| Compound | Space group | Theory | Remark | Result | measured |
|---|---|---|---|---|---|
| Mn3AsCl2Br | No. 6 | DFT (PBEsol) | - | energy of formation -0.3 eV per atom | - |
| C4H8CdO6 | No. 14 | r2SCAN+rVV10 | - | volume 10 Å³ per atom | volume 9.97 Å³/atom (293 K, diffraction) |
| Gd2MnAl4Si2 | No. 139 | r2SCAN meta-GGA | - | volume 19 Å³ per atom | - |
| a-Si0.76Na0.24O1.64 | - | r2SCAN+rVV10 | a learned potential made the glass; the cells have voids | density 2.32 g/cm³ | - |